First-principles data

Formula & Symmetry & Case & Functional & Remark & Result & expt. \\
\hline
AuNi₄In & P6̄m2 & - & PBEsol+DMFT & - & electronic heat capacity coefficient 15.780 mJ/(mol K²) & - \\
CsAs₃O₈ & C2/c & - & DFT (r2SCAN) & - & heat capacity at constant volume (50 K) 41 J/(mol K); heat capacity at constant volume (100 K) 85 J/(mol K); heat capacity at constant volume (200 K) 161 J/(mol K); heat capacity at constant volume (298 K) 210 J/(mol K); heat capacity at constant volume (600 K) 269 J/(mol K); heat capacity at constant volume (1000 K) 288 J/(mol K) & - \\
ZnSiP & Cm & - & r2SCAN+rVV10 & - & energy above the convex hull 96 meV/atom; atomization energy per atom 3.52 eV atom⁻¹; density of states at the Fermi level 0.03 per eV per atom; band value of the electronic specific heat coefficient 0.21 mJ/(mol K²); density 3.66 g cm⁻³ & - \\
PtAu₂In₆ & Immm & - & DFT (r2SCAN) & - & energy above the convex hull 0.0 meV/atom; atomization energy per atom 3.41 eV atom⁻¹; density of states at the Fermi level 0.31 per eV per atom; band value of the electronic specific heat coefficient 6.48 mJ/(mol K²); density 10.29 g cm⁻³; formation energy per atom including spin-orbit coupling -0.428 eV atom⁻¹ & - \\
Pd₃Ga & Pm3̄m & - & PBEsol+DMFT & - & electronic heat capacity coefficient 7.056 mJ/(mol K²) & - \\
NiAs-type PtSn & - & - & DFT (r2SCAN) & - & heat capacity at constant volume (50 K) 22.8 J/(mol K); heat capacity at constant volume (100 K) 39.0 J/(mol K); heat capacity at constant volume (200 K) 46.8 J/(mol K); heat capacity at constant volume (298 K) 48.4 J/(mol K); heat capacity at constant volume (600 K) 49.6 J/(mol K); heat capacity at constant volume (1000 K) 49.8 J/(mol K) & heat capacity 50.2 J/(mol K) (298.15 K) \\
La₂Ir₃ZnGa₄ & P4̄m2 & - & DFT (r2SCAN) & - & energy above the convex hull 67 meV/atom; atomization energy per atom 4.92 eV atom⁻¹; density of states at the Fermi level 0.71 per eV per atom; band value of the electronic specific heat coefficient 16.6 mJ/(mol K²); density 10.43 g cm⁻³; formation energy per atom including spin-orbit coupling -0.705 eV atom⁻¹ & - \\
LaVGe₃ & P6₃/mmc & - & DFT (r2SCAN) & - & heat capacity at constant volume (50 K) 34.5 J/(mol K); heat capacity at constant volume (100 K) 80.0 J/(mol K); heat capacity at constant volume (200 K) 110.0 J/(mol K); heat capacity at constant volume (298 K) 117.5 J/(mol K); heat capacity at constant volume (600 K) 123.0 J/(mol K); heat capacity at constant volume (1000 K) 124.0 J/(mol K) & - \\
FeCoSi & P6̄2m & - & DFT (r2SCAN) & - & energy above the convex hull 109 meV/atom; atomization energy per atom 4.97 eV atom⁻¹; density of states at the Fermi level 0.35 per eV per atom; band value of the electronic specific heat coefficient 2.43 mJ/(mol K²); density 6.96 g cm⁻³ & - \\
ScCu₅Al₇ & Imm2 & - & DFT (r2SCAN) & - & energy above the convex hull 0.0 meV/atom; atomization energy per atom 4.09 eV atom⁻¹; density of states at the Fermi level 0.23 per eV per atom; band value of the electronic specific heat coefficient 7.2 mJ/(mol K²); density 4.96 g cm⁻³ & - \\
BaMgTe₂ & Pnma & - & r2SCAN+rVV10, harmonic & - & highest lattice vibrational frequency from the r2SCAN meta-GGA 290 1/cm; S_vib(298 K, r2SCAN) 180.8 J/(mol K); frequency of the most unstable phonon mode from r2SCAN (negative, or 0 if all modes are stable) 0 1/cm; 1D u_rms(Te) at 0 K (r2SCAN) 0.0424 Å; average vibrational frequency of Te (r2SCAN) 88 1/cm; mean force constant of Te (r2SCAN) 69 N/m & - \\
SrCu₃ & R3̄m & - & DFT (r2SCAN) & - & energy above the convex hull 0.0 meV/atom; atomization energy per atom 3.43 eV atom⁻¹; density of states at the Fermi level 0.35 per eV per atom; band value of the electronic specific heat coefficient 3.28 mJ/(mol K²); density 5.85 g cm⁻³ & - \\
BaSr₂Ti₂O₇ & I4/mmm & - & r2SCAN, harmonic, at constant volume & - & constant-volume heat capacity at 298 K (r2SCAN, harmonic approximation) 246 J/(mol K) & - \\
NdFe₂Si₂ & I4/mmm & - & PBEsol+DMFT & - & electronic heat capacity coefficient 11.255 mJ/(mol K²) & - \\
CaNiRhP₂ & I4̄m2 & - & DFT (r2SCAN) & - & energy above the convex hull 58 meV/atom; atomization energy per atom 4.74 eV atom⁻¹; density of states at the Fermi level 0.53 per eV per atom; band value of the electronic specific heat coefficient 6.25 mJ/(mol K²); density 5.87 g cm⁻³ & - \\
V2Cr4Ge3C3 & C2/c & - & DFT (r2SCAN) & - & energy above the convex hull 29 meV/atom; atomization energy per atom 5.01 eV atom⁻¹; density of states at the Fermi level 0.74 per eV per atom; band value of the electronic specific heat coefficient 20.9 mJ/(mol K²); density 6.79 g cm⁻³ & - \\
ZrTiSn(100) slab & I4/mmm & 4.0 Å film & PBEsol+DMFT & - & electronic heat capacity coefficient 21.525 mJ/(mol K²) & - \\
Ti₂Ir₂Sn & P4/mbm & - & DFT (r2SCAN) & - & energy above the convex hull 62 meV/atom; atomization energy per atom 6.13 eV atom⁻¹; density of states at the Fermi level 0.17 per eV per atom; band value of the electronic specific heat coefficient 2.05 mJ/(mol K²); density 12 g cm⁻³; formation energy per atom including spin-orbit coupling -0.746 eV atom⁻¹ & - \\
ScRh₂Cu & P4/mmm & - & DFT (r2SCAN) & - & energy above the convex hull 37 meV/atom; atomization energy per atom 5.26 eV atom⁻¹; density of states at the Fermi level 1.00 per eV per atom; band value of the electronic specific heat coefficient 9.44 mJ/(mol K²); density 9.08 g cm⁻³ & - \\
FeGa₂S₄ & I4̄2m & - & DFT (r2SCAN) & - & lattice vibrational entropy at 50 K 17.5 J/(mol K); lattice vibrational entropy at 100 K 58.1 J/(mol K); lattice vibrational entropy at 200 K 135.8 J/(mol K); lattice vibrational entropy at 298 K 193.9 J/(mol K); lattice vibrational entropy at 600 K 308.7 J/(mol K); lattice vibrational entropy at 1000 K 396.2 J/(mol K) & - \\
PaNp₄S₁₀ & I4/m & - & DFT (r2SCAN) & - & energy above the convex hull 10 meV/atom; atomization energy per atom 5.47 eV atom⁻¹; density of states at the Fermi level 0.36 per eV per atom; band value of the electronic specific heat coefficient 12.8 mJ/(mol K²); density 7.22 g cm⁻³; formation energy per atom including spin-orbit coupling -1.893 eV atom⁻¹ & - \\
CoNi₂Al₂(0001) slab & R3̄m & 9.7 Å film & PBEsol+DMFT & - & electronic heat capacity coefficient 14.485 mJ/(mol K²) & - \\
YMo₂Ge₂C & P4/mmm & - & DFT (r2SCAN) & - & energy above the convex hull 79 meV/atom; atomization energy per atom 5.50 eV atom⁻¹; density of states at the Fermi level 0.49 per eV per atom; band value of the electronic specific heat coefficient 6.90 mJ/(mol K²); density 7.46 g cm⁻³ & - \\
NiCuAuZn & F4̄3m & - & DFT (r2SCAN) & - & energy above the convex hull 85 meV/atom; atomization energy per atom 3.43 eV atom⁻¹; density of states at the Fermi level 0.41 per eV per atom; band value of the electronic specific heat coefficient 3.88 mJ/(mol K²); density 12.1 g cm⁻³; formation energy per atom including spin-orbit coupling -0.084 eV atom⁻¹ & - \\
Pr₃Sn₅ & Cmcm & - & DFT (r2SCAN) & 4f levels left out & energy above the convex hull 24 meV/atom; density of states at the Fermi level 0.64 per eV per atom; band value of the electronic specific heat coefficient 12.00 mJ/(mol K²); density 7.42 g cm⁻³; formation energy per atom including spin-orbit coupling -0.728 eV atom⁻¹ & - \\
zircon (ZrSiO₄) & - & - & DFT (r2SCAN) & - & V(300 K) 11.02 Å3/atom; ρ(300 K) 4.60 g cm⁻³; B_static 223 GPa; B(0 K) 218 GPa; B(300 K) 217 GPa; heat capacity C_p at 300 K 100.2 J/(mol K) & volume 10.99 Å³/atom (diffraction), density 4.56 g/cm³ (zircon, theoretical density), bulk modulus 224.9 GPa (zircon, single crystal, 300 K, single-crystal X-ray diffraction in diamond-anvil cell), heat capacity 98.4 J/(mol K) (zircon, 298 K) \\
Hf₂Pt₂Co₂ZnGa & P4̄m2 & +2.25% uniaxial strain along [110] & PBEsol+DMFT & - & electronic heat capacity coefficient 45.688 mJ/(mol K²) & - \\
a-In₀.₇₄Sn₀.₂₆O₁.₆₃ & - & - & r2SCAN+rVV10 & a learned potential made the glass & vibrational entropy at 300 K 2.62 k_B per atom; zero-point energy 62.3 meV/atom & - \\
Mg₃AgAl₃Ge₂ & P6̄2m & - & DFT (r2SCAN) & - & energy above the convex hull 39 meV/atom; atomization energy per atom 3.10 eV atom⁻¹; density of states at the Fermi level 0.29 per eV per atom; band value of the electronic specific heat coefficient 6.21 mJ/(mol K²); density 4.14 g cm⁻³ & - \\
CaO & - & temperature: melting, phases: both & ab initio molecular dynamics (r2SCAN, at a learned potential's melting point) & - & ΔH_fus (AIMD) 83.0 kJ/mol; (V_liq − V_sol)/V_sol at the melting point from ab initio MD 22.1 %; density ρ in the molten state at the predicted melting temperature (ab initio MD) 2.37 g cm⁻³; mean self-diffusion coefficient D of the liquid at the calculated melting temperature from ab initio molecular dynamics 8.7 10⁻⁵ cm²/s; electronic density of states at the Fermi energy, N(E_F), in the molten state at the predicted melting temperature (ab initio MD) 0.04 per eV and atom & - \\
Ba₂Ag₃AuSn₄ & P4̄m2 & - & DFT (r2SCAN) & - & energy above the convex hull 27 meV/atom; atomization energy per atom 3.37 eV atom⁻¹; density of states at the Fermi level 0.45 per eV per atom; band value of the electronic specific heat coefficient 10.7 mJ/(mol K²); density 7.89 g cm⁻³; formation energy per atom including spin-orbit coupling -0.461 eV atom⁻¹ & - \\
CuGa₂SeS₃ & P1 & - & DFT (r2SCAN) & - & energy above the convex hull 83 meV/atom; atomization energy per atom 3.60 eV atom⁻¹; density of states at the Fermi level 0.49 per eV per atom; band value of the electronic specific heat coefficient 7.98 mJ/(mol K²); density 4.23 g cm⁻³ & - \\